Calculated properties

[r2SCAN] Ca2MgIr3Ga4 (P-4m2, No. 115): spectral extent of optical hyperbolicity = 0.00 eV, ⟨ε_2^inter⟩ (800–2500 nm) = 49
[r2SCAN+U] CaCrP2O7 (P-1, No. 2), for T = 300 K: lattice thermal conductivity along the a axis within a single 100 nm grain = 2.8 W m-1 K-1, b-axis κ_ph within one 100 nm crystallite = 3.9 W m-1 K-1, single-grain lattice thermal conductivity κ_l (c axis, 100 nm grain) = 2.2 W m-1 K-1
[r2SCAN] Fe1.5Pd0.5MnAl (I4mm), random alloy: cell volume per atom = 13 Å³ per atom
[r2SCAN] NbCoOs (Imma, No. 74): crystallographic density D_x = 13.12 g cm⁻³, cohesive energy = 6.55 eV/atom, DOS at E_F = 0.786 per eV per atom
[r2SCAN] BaAu8Zn4 (I4/mmm, No. 139): Ba 5p orbital occupancy per atom = 6.0, barium 5p band centre (filled states only, Fermi level at zero) = -13.33 eV, Au 5d orbital occupancy per atom = 9.8, gold 5d band centre (filled states only, Fermi level at zero) = -4.66 eV, Zn 3d orbital occupancy per atom = 10, zinc 3d band centre (filled states only, Fermi level at zero) = -7.83 eV
[PET-OMAD-S (machine-learned potential)] PbGaAlS4 (P4/nbm, No. 125): lowest optical phonon frequency at Γ (imaginary shown as negative) = 21.65 cm-1
[r2SCAN+SOC] O3-type NaVS2: local orbital moment on V for spin quantisation along the a axis = -0.041 Bohr magnetons
[PBE] hexagonal WC: cell volume per atom = 11 Å³ per atom; vs observed: volume = 10.32 Å³/atom (diffraction)
[HSE06+D3] CuHgInTe3 (Cm, No. 8): calculated direct band gap = 0.69 eV, calculated band gap including spin-orbit coupling = 0.47 eV, crystallographic density D_x = 6.94 g cm⁻³, signed distance to the hull of all other phases (positive above) = 7 meV/atom
[r2SCAN+rVV10 shifted to the HSE06 gap] NaLi2I2Br (Cmc2_1, No. 36): photon energy hν at the 1 per micron onset of direct absorption = 5.22 eV, calculated absorption edge offset above E_g = 0.06 eV, photon energy hν at the 10 per micron onset of direct absorption = 6.02 eV, coefficient of direct absorption for 589 nm light = 0.00 per μm, maximum theoretical PV efficiency for a 0.5-micrometer-thick absorber (direct absorption only) = 0.0 %
[r2SCAN] Y3Mg3Cu2Ag (P-62m, No. 189): real dielectric function ε_1(633 nm) = -10, imaginary permittivity ε″ at 633 nm = 18
[r2SCAN] CaIr on a HfO2 substrate (remark: a learned potential made the glass; this method failed a lab check: effective work function on HfO₂): Φ_m,eff = 3.36 eV
[HSE06] geikielite (MgTiO3) (R-3): ε_∞ = 4.10, min. optical phonon freq. (Γ point) = 224 cm-1, highest zone-centre vibrational frequency including the LO shift = 829 cm-1
[r2SCAN+rVV10] CuPt-ordered InGaAs2 (R3m, No. 160), for T = 300 K: a-axis phonon thermal conductivity κ_ph = 20 W m-1 K-1, LTC along the b-axis = 20 W m-1 K-1, lattice thermal conductivity κ_l in the c direction = 18 W m-1 K-1; vs observed: In0.5Ga0.5As (alloy, F-43m): thermal conductivity = 0.05 W/(cm K) (polycrystal, lattice part, minimum of the alloy series)
[r2SCAN] Co4NiIr4 (I4/mmm, No. 139): zz component of the Co electric-field-gradient tensor in its principal axis system = 2.48 ×10²¹ V/m², Co quadrupolar coupling magnitude = 25.2 MHz, maximum cobalt nuclear quadrupole resonance (NQR) frequency = 5.38 MHz, zz component of the Ni electric-field-gradient tensor in its principal axis system = 0.31 ×10²¹ V/m², EFG asymmetry parameter η at the Ni site = 0.00
[r2SCAN] HfV2Ga4 (I4/mmm, No. 139): room-temperature resistivity = 40 μΩ·cm
[r2SCAN] SrCa3Si2 (Pmc21), at 300 K: κ_L = 1.7 W m-1 K-1, lattice contribution to thermal conductivity in the isotopically pure limit = 1.7 W m-1 K-1, κ_lat (grain size 100 nm) = 1.3 W m-1 K-1, thermal diffusivity of the lattice = 1.3 mm²/s, isochoric heat capacity per unit volume = 1.35 MJ/(m³ K), anharmonic linewidth/frequency (heat-capacity-weighted, %) = 2.1
[r2SCAN with HSE06 band edges] anti-bixbyite Mg3As2, Mg_i (remark: further charges may be stable): charge-state transition level (2+/1+) referenced to the VBM = 1.91 eV, charge-state transition level (2+/1+) under the CBM = 0.14 eV, charge-state transition level (1+/0) referenced to the VBM = 2.02 eV, charge-state transition level (1+/0) under the CBM = 0.03 eV
[r2SCAN+rVV10] InGaAlSb3 (Imm2): zz component of the In electric-field-gradient tensor in its principal axis system = -2.28 ×10²¹ V/m², EFG asymmetry parameter η at the In site = 0.47, In quadrupolar coupling magnitude = 42.5 MHz, maximum indium nuclear quadrupole resonance (NQR) frequency = 6.96 MHz, zz component of the Ga electric-field-gradient tensor in its principal axis system = 0.50 ×10²¹ V/m², EFG asymmetry parameter η at the Ga site = 0.24
[r2SCAN+U] Li4FeAlO6 (C2): zz component of the Fe electric-field-gradient tensor in its principal axis system = 0.65 ×10²¹ V/m², EFG asymmetry parameter η at the Fe site = 0.81, zz component of the Al electric-field-gradient tensor in its principal axis system = 0.29 ×10²¹ V/m², EFG asymmetry parameter η at the Al site = 0.33, Al quadrupolar coupling magnitude = 1.04 MHz, maximum aluminum nuclear quadrupole resonance (NQR) frequency = 0.307 MHz
[r2SCAN] SrCu4Al8 (I4/mmm, No. 139): E_f = -0.3 eV/atom
[r2SCAN] Ca2Pt7GaSi3 (I-4m2): Ga quadrupolar coupling magnitude = 3.53 MHz, maximum gallium nuclear quadrupole resonance (NQR) frequency = 1.77 MHz
[r2SCAN] TiCoRuAl (F-43m): cell volume per atom = 13 Å³ per atom
[r2SCAN] Co2Ni8Pd (C2/m, No. 12) (remark: metallic, and in good metals electrons carry most of the heat): Pugh's ductility index (B/G) = 2.21, compressional wave velocity = 6.03 km/s, v_t = 3.20 km/s, average sound speed v_avg = 3.58 km/s, Debye temperature (Θ_D) = 479 K, minimum phonon thermal conductivity = 1.4 W m-1 K-1
[rMGGAC] Sn4SO7 (R3, No. 146) (remark: doubtful: the run may have ended in a false, metastable or unconverged electronic or spin state): calculated minimum direct band gap = 1.600 eV
[r2SCAN+rVV10] MgSb3 (Cmcm, No. 63): real dielectric function ε_1(633 nm) = -9.6, imaginary permittivity ε″ at 633 nm = 28
[r2SCAN] PbHoCuSe3 (Pnma, No. 62): vib. free energy (50 K) = 19 meV/atom, vib. free energy (100 K) = 11 meV/atom, vib. free energy (200 K) = -18 meV/atom, vib. free energy (298 K) = -59 meV/atom, vib. free energy (600 K) = -228 meV/atom, vib. free energy (1000 K) = -513 meV/atom
[r2SCAN] Pd3S8 (R-3): cell volume per atom = 18 Å³ per atom
[r2SCAN] NbGeAs (P4/nmm, No. 129): calculated bandgap energy = 0.0 eV
[r2SCAN+rVV10 with HSE06 band edges] I41/amd HfSiO4(101) on P-3m1 MgO2H2(0001): valence band step from MgO2H2 to HfSiO4 = 1.12 eV, conduction band step from MgO2H2 to HfSiO4 = 1.86 eV
[PET-OMat-S (machine-learned potential)] Ga2Al5As2Sb5 (R3m, No. 160), +2.4% uniaxial strain parallel to [0001]: elastic strain energy = 4.762 meV/atom, stress along the uniaxial loading direction (positive for tension) = 2.244 GPa
[r2SCAN+rVV10] C5H9NO6P2S (P-1, No. 2): m_e* = 13.00 m_0